We ran DFT (PBEsol) on CaNiAl [Pbcm] and found that its Debye temperature from elastic constants is 370.9 K. When Sr<sub>2</sub>CuZn<sub>6</sub>Al [R-3m] is calculated with r2SCAN meta-GGA, the 3d orbital population per Cu atom (occupied states) is 9.8, the mean energy of the filled copper 3d states measured from the Fermi level is -3.54 eV, the 3d orbital population per Zn atom (occupied states) is 10, the mean energy of the filled zinc 3d states measured from the Fermi level is -7.54 eV, the 3p orbital population per Al atom (occupied states) is 3.6 and the mean energy of the filled aluminum 3p states measured from the Fermi level is -2.63 eV. We ran r2SCAN meta-GGA on Sr2Au2Ga [C2/c] and found that its interband contribution to ε<sub>2</sub> at 3 eV is 4.6 and its interband contribution to ε<sub>2</sub> at 5 eV is 4.9. We ran GW (G0W0 from HSE06) on Ag<sub>2</sub>HgSiTe<sub>2</sub>Se<sub>2</sub> [Fmm2] and found that its computed E<sub>g</sub>^dir is 1.03 eV, its quasiparticle residue at the top of the valence band is 0.77, its quasiparticle weight at the conduction band minimum is 0.79, its computed E<sub>g</sub> (with SOC) is 0.94 eV and its computed minimum direct band gap with spin-orbit coupling is 0.98 eV. We ran r2SCAN+U+rVV10 on FeCr2O8(NO2) [C2/m] and found that its average QTAIM atomic volume of Fe is 7.5 Å^3, its average QTAIM atomic volume of Cr is 7.1 Å^3, its average QTAIM atomic volume of N is 6.5 Å^3 and its average QTAIM atomic volume of O is 14.5 Å^3. When Mn<sub>2</sub>Nb<sub>5</sub> [R-3m] is calculated with r2SCAN meta-GGA, the density of states within about 0.2 eV of the Fermi energy is 0.763 states/eV per atom. When Li<sub>3</sub>SrOsN<sub>3</sub> [R-3] is calculated with HSE06 hybrid DFT, the computed E<sub>g</sub>^dir is 0.97 eV. When cubic V<sub>3</sub>Ge (100) deposited on monoclinic TiS<sub>3</sub> (001) is calculated with r2SCAN+rVV10 (remark: this method failed a lab check: work of separation), the work of separation W<sub>sep</sub> is 2.80 J m-2. When NdIr<sub>2</sub> [Fd-3m] is calculated with revPBE+D3, the ΔH<sub>f</sub> is -0.6 eV/atom. Measurements on NdIr2 (Fd-3m) find a formation enthalpy of -203 kJ/mol (by direct synthesis calorimetry). We ran HSE06 hybrid DFT on AgInSn [Pmc2<sub>1</sub>] and found that its density of states within about 0.4 eV of the Fermi energy is 0.336 states/eV per atom. When CaAgGa<sub>2</sub>Al [I-4m2] is calculated with r2SCAN meta-GGA, the elastic tensor component C<sub>11</sub> is 108 GPa, the elastic tensor component C<sub>12</sub> is 31.3 GPa, the elastic tensor component C<sub>13</sub> is 55.7 GPa, the elastic tensor component C<sub>33</sub> is 126 GPa, the elastic tensor component C<sub>44</sub> is 38.5 GPa and the elastic tensor component C<sub>66</sub> is 30.0 GPa. We ran r2SCAN meta-GGA on KNaV<sub>2</sub>O<sub>6</sub> [C2/c] and found that its magnitude of e²qQ/h at the Na site is 0.893 MHz, its maximum sodium nuclear quadrupole resonance (NQR) frequency is 0.467 MHz, its vanadium electric field gradient (V<sub>zz</sub>) is -4.19 ×10²¹ V/m², its V-site field-gradient asymmetry parameter is 0.58, its magnitude of e²qQ/h at the V site is 5.27 MHz and its maximum vanadium nuclear quadrupole resonance (NQR) frequency is 1.09 MHz. When a neutral vacant Co site (Va<sub>Co</sub>) in Nd<sub>2</sub>Co<sub>3</sub>Al<sub>9</sub> [Cmcm] (8e site (0.33, 0, 0), under Co-rich conditions) is calculated with r2SCAN meta-GGA, the E<sub>f</sub> (unrelaxed) is 2.42 eV and the net magnetic moment change without the 4f contribution is 0.0 Bohr magnetons. We ran r2SCAN with spin–orbit coupling on SrCaZnSb<sub>2</sub> [Cmc2<sub>1</sub>] (remark: The undoped crystal's own electrons and holes change the coefficient by 10 μV/K or more up to 10¹⁹ per cm³ at 600 K and up to 10¹⁹ at 900 K, and the second set's often at heavier doping and lower temperature too. Those values, of which some even have their sign reversed, hang on the gap, and on giving electrons and holes the same relaxation time. r2SCAN usually makes a gap too narrow. HSE06 gives these bands a gap of 0.42 eV) and found that its undoped electrical conductivity over relaxation time along the a axis at 300 K is 0.0086 ×10¹⁸ per Ω m s, its undoped electrical conductivity over relaxation time along the a axis at 600 K is 0.34 ×10¹⁸ per Ω m s, its undoped electrical conductivity over relaxation time along the a axis at 900 K is 1.5 ×10¹⁸ per Ω m s, its undoped electrical conductivity over relaxation time along the b axis at 300 K is 0.0028 ×10¹⁸ per Ω m s, its undoped electrical conductivity over relaxation time along the b axis at 600 K is 0.11 ×10¹⁸ per Ω m s and its undoped electrical conductivity over relaxation time along the b axis at 900 K is 0.47 ×10¹⁸ per Ω m s. When C<sub>2</sub>H<sub>6</sub>Te<sub>6</sub> [P2<sub>1</sub>/c] is calculated with MS1 (remark: doubtful: it includes the strain energy of another functional's geometry), the ΔH<sub>f</sub> is 0.5 eV/atom. When SrRhBi<sub>3</sub> [Pmn2<sub>1</sub>] is calculated with r2SCAN+rVV10, the ΔH<sub>f</sub> is -0.5 eV/atom. When beta-PrZnPO [R-3m] is calculated with r2SCAN meta-GGA, the hole–LO-phonon Fröhlich coupling α<sub>h</sub> is 0.938, the binding energy E<sub>pol</sub> of a hole polaron is 46 meV, the hole polaron effective mass is 0.57 m₀ and the effective LO phonon energy ħω_LO is 48 meV. When the (105) Ti<sub>2</sub>Mo<sub>2</sub>Ru surface [I4/mmm] is calculated with r2SCAN meta-GGA, the work function Φ is 4.6 eV. We ran r2SCAN+U on MoPO₄ [Cmcm, No. 63] (at 600 K) and found that its median heat-carrier MFP is 46 nm, its median phonon group velocity (heat-carrying modes) is 3.7 km/s and its median τ of heat-carrying phonons is 9.3 ps. When CdSn<sub>5</sub>Te<sub>6</sub> [C2/m] is calculated with HSE06 hybrid DFT, the computed E<sub>g</sub> is 0.0 eV. We ran optB88-vdW on B20 PdAl and found that its density of states within about 0.4 eV of the Fermi energy is 0.273 states/eV per atom. When VRh on Si(110) is calculated with r2SCAN with HSE06 band edges (remark: this method failed its lab check), the n-SBH is 0.59 eV and the p-SBH is 0.53 eV. When Sr<sub>2</sub>RuGaN [P4/mmm] is calculated with DFT-LDA, the ΔH<sub>f</sub> is -0.7 eV/atom. We ran r2SCAN+U on Cs<sub>2</sub>U<sub>3</sub>PuO<sub>12</sub> [R-3m] and found that its mean net atomic charge of Cs from Bader analysis is 0.93 e, its mean net atomic charge of U from Bader analysis is 3.06 e, its mean net atomic charge of Pu from Bader analysis is 2.54 e and its mean net atomic charge of O from Bader analysis is -1.13 e.